RbNaSe2 [P63/mmc]
functional: r2SCAN+rVV10
net moment: 0.00 μB/atom

CsCuCl<sub>2</sub> [#187]
functional: PBE
density: 2.34 g/cm³
energy above competing phases: 10 meV/atom
cohesive energy: 3.02 eV/atom

CsHg<sub>2</sub>F<sub>3</sub> [#187]
functional: r2SCAN+rVV10
volume: 21.6 Å³/atom

β-tin [#141]
functional: PBEsol
remark: without LO-TO splitting
top optical phonon: 132 cm-1
observed: highest zone-centre phonon = 125.1 cm⁻¹ (beta-Sn, body-centred tetragonal, 300 K, Raman scattering)

KCaF3 [Pm-3m]
functional: HSE06
calculated band gap: 8.31 eV
observed: KCaF3 (Pnma): band gap = 10.86 eV

AgPbF<sub>3</sub> [#161]
functional: HSE06
calculated least direct gap: 4.57 eV

Li<sub>2</sub>PtN [#191]
functional: r2SCAN+rVV10
ratio of the second-greatest to the greatest of the three principal plasma energies: 0.23

RbBe3H7 [P3m1]
functional: r2SCAN+rVV10
net moment: 0.00 μB/atom

Rb<sub>2</sub>Co<sub>2</sub>O<sub>5</sub> [#12]
functional: r2SCAN+rVV10
volume: 15.2 Å³/atom

wurtzite zinc sulfide [#186], +3% biaxial strain in the (0001) plane
functional: revPBE+D3(BJ)
mean electron mass: 0.18 m_e
observed: unstrained ZnS (P63mc): electron mass = 0.28 m_e (experimental value quoted from Madelung's 1992 compilation)

LaRuPO [#129]
functional: PBEsol, at 300 K with vibrations
volume at 300 K with vibrations by PBEsol: 17.02 Å³ per atom

MgBe<sub>2</sub>N<sub>2</sub> [#164], at 3 GPa
functional: PBEsol
lattice constant a: 2.925 Å
lattice constant c: 5.039 Å
density: 3.128 g/cm³
mean distance to the nearest neighbour: 1.842 Å
shortest distance from Mg to its first shell of neighbours: 2.190 Å
longest distance from Mg to its first shell of neighbours: 2.190 Å
observed: MgBe2N2 (P-3m1) at ambient pressure: a = 2.955, c = 5.088 Å (diffraction)